r2SCAN+rVV10 predicts that ZrMnSi [Pnma] has an average volume per atom of 16.1 Å3/atom.
r2SCAN+U gives Fe13Ti7O30 [P1] an average volume per atom of 10.5 Å3/atom.
r2SCAN predicts that MgCu₂ [P6₃/mmc] has an average volume per atom of 14.0 Å3/atom. Experiment gives MgCu2 (Fd-3m) a volume of 14.42 Å³/atom (diffraction).
r2SCAN+U gives Fe₂O₃ (ferric oxide) [P1] an average volume per atom of 10.6 Å3/atom. In experiments on Fe2O3 (R-3c), the volume is 10.06 Å³/atom (diffraction).